In the lab, Tb3CrSe6 (Pnnm) shows a volume of 22.69 Å³/atom (153 K, diffraction). r²SCAN predicts that Tb₃CrSe₆ in Pnnm has an atomic volume of 23.1 A^3/atom.